DFT results

We ran r2SCAN+rVV10 on Cs2NaSbSe4 in Fddd and found that its volume per atom is 37.7 A^3/atom.
When BaZn in Pm-3m is calculated with GGA-PBEsol, the volume per atom is 31.6 A^3/atom.
We ran GGA-PBE on TiRuAgGa in I-4m2 and found that its volume per atom is 15.5 A^3/atom.
When cubic ZnS ((001) biaxial strain, ε = +0.8%) is calculated with DFT-LDA, the volume per atom is 18.8 A^3/atom. In the lab, unstrained ZnS (F-43m) shows a volume of 19.84 Å³/atom (diffraction).
When Ca3Al2Ge2 in Immm is calculated with r²SCAN, the volume per atom is 24.8 A^3/atom.
We ran r2SCAN+U on CrWCl6 in R3 and found that its volume per atom is 25.0 A^3/atom.
When ordered Sc0.5Ga0.5N in P-4m2 is calculated with GGA-PBEsol, the volume per atom is 12.8 A^3/atom.
When CsMn2Be2As3 in P4mm is calculated with r2SCAN+rVV10, the volume per atom is 20.7 A^3/atom.
When fcc Cu ((001) biaxial strain, ε = -2.4%) is calculated with MACE-MPA-0 (machine-learned potential), the volume per atom is 11.9 A^3/atom. Measurements on unstrained Cu (Fm-3m) find a volume of 11.81 Å³/atom (diffraction).
When Li3AlW2O9 in P3c1 is calculated with r²SCAN, the volume per atom is 9.6 A^3/atom.
We ran r2SCAN+rVV10 on KGeI3 in Pnma and found that its volume per atom is 36.6 A^3/atom.
We ran GGA-PBEsol on InGa2AlP4 in Pm and found that its volume per atom is 21.4 A^3/atom.
We ran r²SCAN on TiWCo2Si2 in I-42d (nonmagnetic calculation) and found that its volume per atom is 13.9 A^3/atom.
We ran GGA-PBEsol on PbFI in P4/nmm and found that its volume per atom is 26.2 A^3/atom. As measured, PbFI (P4/nmm) has a volume of 26.33 Å³/atom (293 K, diffraction).
When HfZr3Al2C2 in P3m1 is calculated with GGA-PBE, the volume per atom is 17.3 A^3/atom.
We ran r²SCAN on RbHg(CO3)F in P-6 and found that its volume per atom is 16.0 A^3/atom.
When Ti2Sn in P6_3/mmc is calculated with r²SCAN, the volume per atom is 18.2 A^3/atom. In experiments on it, the volume is 17.81 Å³/atom (diffraction).
We ran GGA-PBEsol on rock-salt KF (pressure: 5 GPa) and found that its volume per atom is 16.6 A^3/atom. Measurements on KF (Fm-3m) at ambient pressure find a volume of 19.11 Å³/atom (diffraction).
When Si3ON3H in P2_1 is calculated with r²SCAN, the volume per atom is 11.8 A^3/atom.
We ran r²SCAN on Sr2TaMoO6 in Fm-3m and found that its volume per atom is 13.1 A^3/atom.
We ran r²SCAN on KScS2 in R-3m and found that its volume per atom is 23.0 A^3/atom. When KScS2 (R-3m) is measured, the volume is 22.76 Å³/atom (292 K, diffraction).
We ran r2SCAN+rVV10 on TlCu2I3 in Cmcm and found that its volume per atom is 31.3 A^3/atom.
When B2 RuGa in Pm-3m is calculated with RPBE, the volume per atom is 14.2 A^3/atom. Experiment gives RuGa (Pm-3m) a volume of 13.64 Å³/atom (diffraction).
When K6PtTe2 in Fm-3m is calculated with GGA-PBE, the volume per atom is 41.2 A^3/atom.
We ran r2SCAN+D3(BJ) on rock-salt CaTe in Fm-3m and found that its volume per atom is 31.9 A^3/atom. As measured, it has a volume of 31.93 Å³/atom (diffraction).
When B2 W0.5Mo0.5 is calculated with GGA-PBEsol, the volume per atom is 15.5 A^3/atom.
We ran DFT-LDA on cubic K2SiF6 in Fm-3m and found that its volume per atom is 12.5 A^3/atom. In the lab, it shows a volume of 14.99 Å³/atom (diffraction).
When vacancy-ordered double perovskite Cs2PbCl6 is calculated with PET-MAD-S 1.6 (machine-learned potential), the volume per atom is 32.5 A^3/atom. Experimentally, it has a volume of 31.57 Å³/atom (diffraction).
We ran r²SCAN on SrAl2ThO6 in P4/mmm and found that its volume per atom is 10.7 A^3/atom.
When ScHfZr2 in P-6m2 is calculated with r²SCAN, the volume per atom is 23.5 A^3/atom.
When TaNiGe in Pnma is calculated with r²SCAN, the volume per atom is 14.0 A^3/atom.
We ran r2SCAN+rVV10 on Nd4N3S in Pm-3m and found that its volume per atom is 18.8 A^3/atom.